DFT results

r²SCAN run on tetragonal Cr7Ge (space group #123) finished: site magnetic moment (max.) = 2.60 μB, J_s = 0.22 T, absolute value of the spin polarization at E_F = 86 %
r²SCAN run on V2Cr3Si (space group P-3m1) finished: site magnetic moment (max.) = 2.32 μB, J_s = 0.34 T, absolute value of the spin polarization at E_F = 39 %
r²SCAN+rVV10 run on rhombohedral KPb12MoS14 (space group #148) (remark: the magnetic order is undecided) finished: site magnetic moment (max.) = 2.06 μB, J_s = 0.05 T, lowest energy among non-FM spin configurations, referenced to FM = 1 meV per magnetic atom
HSE run on CaCrO3 (space group Pnma) finished: site magnetic moment (max.) = 1.62 μB, J_s = 0.00 T, lowest energy among non-FM spin configurations, referenced to FM = -27 meV per magnetic atom; vs experimental value: ordered moment = 1.2 μB (perovskite, for Cr, quoted experimental value)
r²SCAN run on tetragonal ScMn2Pt9 (space group #123) (remark: the magnetic order is undecided) finished: site magnetic moment (max.) = 4.07 μB, J_s = 0.58 T, absolute value of the spin polarization at E_F = 19 %, lowest energy among non-FM spin configurations, referenced to FM = 4 meV per magnetic atom
r²SCAN run on tetragonal Cs3MnBr5 (space group #140) (remark: the magnetic order is undecided) finished: site magnetic moment (max.) = 4.33 μB, J_s = 0.00 T, lowest energy among non-FM spin configurations, referenced to FM = 0.0 meV per magnetic atom
r²SCAN run on V5Ge3 (space group I4/mcm) finished: site magnetic moment (max.) = 1.05 μB, J_s = 0.00 T, absolute value of the spin polarization at E_F = 0.00 %, lowest energy among non-FM spin configurations, referenced to FM = -20 meV per magnetic atom
r²SCAN run on Li2Ti5Se8 (space group C2/m) finished: site magnetic moment (max.) = 1.08 μB, J_s = 0.00 T, absolute value of the spin polarization at E_F = 0.00 %, lowest energy among non-FM spin configurations, referenced to FM = -5.7 meV per magnetic atom
r²SCAN+rVV10 run on monoclinic Fe2Au5As3 (space group #14) (remark: the magnetic order is undecided) finished: site magnetic moment (max.) = 1.55 μB, J_s = 0.00 T, absolute value of the spin polarization at E_F = 0.00 %, lowest energy among non-FM spin configurations, referenced to FM = -25 meV per magnetic atom
r²SCAN+rVV10 run on monoclinic Pd5Pt2 (space group #12) finished: site magnetic moment (max.) = 0.47 μB, J_s = 0.31 T, absolute value of the spin polarization at E_F = 38 %, lowest energy among non-FM spin configurations, referenced to FM = 4 meV per magnetic atom
r²SCAN+U+rVV10 run on monoclinic CrNbO5 (space group #11) (remark: the magnetic order is undecided) finished: site magnetic moment (max.) = 0.85 μB, J_s = 0.13 T, lowest energy among non-FM spin configurations, referenced to FM = 0.0 meV per magnetic atom
r²SCAN run on Cu2HfO4 (space group P21) finished: site magnetic moment (max.) = 0.60 μB, J_s = 0.00 T, lowest energy among non-FM spin configurations, referenced to FM = -44 meV per magnetic atom
r²SCAN+rVV10 run on tetragonal MnNi6As (space group #123) finished: site magnetic moment (max.) = 3.54 μB, J_s = 0.91 T, absolute value of the spin polarization at E_F = 28 %, lowest energy among non-FM spin configurations, referenced to FM = 33 meV per magnetic atom
r²SCAN run on monoclinic LaCo6Si6 (space group #12) finished: site magnetic moment (max.) = 0.81 μB, J_s = 0.00 T, absolute value of the spin polarization at E_F = 0.00 %, lowest energy among non-FM spin configurations, referenced to FM = -14 meV per magnetic atom
r²SCAN+U run on monoclinic NbVO4 (space group #12) finished: site magnetic moment (max.) = 1.52 μB, J_s = 0.00 T, lowest energy among non-FM spin configurations, referenced to FM = -3 meV per magnetic atom
r²SCAN run on Mn2PtB2 (space group Cmmm) finished: site magnetic moment (max.) = 3.39 μB, J_s = 0.00 T, absolute value of the spin polarization at E_F = 0.00 %, lowest energy among non-FM spin configurations, referenced to FM = -120 meV per magnetic atom
r²SCAN+rVV10 run on monoclinic MnFeSe2I (space group #11) (remark: the magnetic order is undecided) finished: site magnetic moment (max.) = 4.20 μB, J_s = 0.00 T, absolute value of the spin polarization at E_F = 0.00 %, lowest energy among non-FM spin configurations, referenced to FM = -156 meV per magnetic atom
r²SCAN run on tetragonal Fe5Ni7 (space group #123) finished: site magnetic moment (max.) = 3.14 μB, J_s = 1.70 T, absolute value of the spin polarization at E_F = 49 %, lowest energy among non-FM spin configurations, referenced to FM = 45 meV per magnetic atom
r²SCAN run on tetragonal Ce2AuO2 (space group #139) (remark: the magnetic order is undecided) finished: site magnetic moment (max.) = 0.88 μB, J_s = 0.24 T, absolute value of the spin polarization at E_F = 48 %, lowest energy among non-FM spin configurations, referenced to FM = 1 meV per magnetic atom
r²SCAN run on monoclinic Li4Ti3Nb2V3O16 (space group #8) (remark: the magnetic order is undecided) finished: site magnetic moment (max.) = 1.80 μB, J_s = 0.02 T, lowest energy among non-FM spin configurations, referenced to FM = -16 meV per magnetic atom
HSE run on monoclinic Li2Mn3Si3O10 (space group #15) finished: site magnetic moment (max.) = 4.26 μB, J_s = 0.00 T, lowest energy among non-FM spin configurations, referenced to FM = -20 meV per magnetic atom
r²SCAN run on orthorhombic FeCo3 (space group #71) finished: site magnetic moment (max.) = 3.00 μB, J_s = 2.24 T, absolute value of the spin polarization at E_F = 62 %, lowest energy among non-FM spin configurations, referenced to FM = 155 meV per magnetic atom
r²SCAN run on rhombohedral Pr2N (space group #166) (remark: 4f moments left out) finished: site magnetic moment (max.) = 0.07 μB, J_s = 0.11 T, absolute value of the spin polarization at E_F = 14 %
r²SCAN run on monoclinic VGaSi2 (space group #5) (remark: the magnetic order is undecided) finished: site magnetic moment (max.) = 0.20 μB, J_s = 0.03 T, absolute value of the spin polarization at E_F = 12 %, lowest energy among non-FM spin configurations, referenced to FM = 1 meV per magnetic atom
r²SCAN run on tetragonal MgVCoPd5 (space group #123) (remark: the magnetic order is undecided) finished: site magnetic moment (max.) = 2.05 μB, J_s = 0.00 T, absolute value of the spin polarization at E_F = 0.00 %
r²SCAN run on cubic Ca2MoO4 (space group #227) finished: site magnetic moment (max.) = 0.97 μB, J_s = 0.00 T, lowest energy among non-FM spin configurations, referenced to FM = -8 meV per magnetic atom
r²SCAN+U run on monoclinic Fe2Si2O7 (space group #12) finished: site magnetic moment (max.) = 4.01 μB, J_s = 0.00 T, lowest energy among non-FM spin configurations, referenced to FM = -38 meV per magnetic atom
r²SCAN run on tetragonal Ag3Tc4O16 (space group #81) (remark: the magnetic order is undecided) finished: site magnetic moment (max.) = 0.19 μB, J_s = 0.04 T, absolute value of the spin polarization at E_F = 95 %, lowest energy among non-FM spin configurations, referenced to FM = 2 meV per magnetic atom
r²SCAN run on tetragonal SrTa3O4 (space group #140) finished: site magnetic moment (max.) = 0.32 μB, J_s = 0.00 T, absolute value of the spin polarization at E_F = 0.00 %, lowest energy among non-FM spin configurations, referenced to FM = -65 meV per magnetic atom
r²SCAN+rVV10 run on orthorhombic CuCoCr2Te6 (space group #74) (remark: the magnetic order is undecided) finished: site magnetic moment (max.) = 3.04 μB, J_s = 0.25 T, absolute value of the spin polarization at E_F = 11 %, lowest energy among non-FM spin configurations, referenced to FM = 1 meV per magnetic atom
r²SCAN run on hexagonal Ti4SnSb (space group #187) finished: site magnetic moment (max.) = 0.60 μB, J_s = 0.11 T, absolute value of the spin polarization at E_F = 49 %, lowest energy among non-FM spin configurations, referenced to FM = 10 meV per magnetic atom
r²SCAN run on Mn2RuO6 (space group P42/mnm) finished: site magnetic moment (max.) = 2.50 μB, J_s = 0.54 T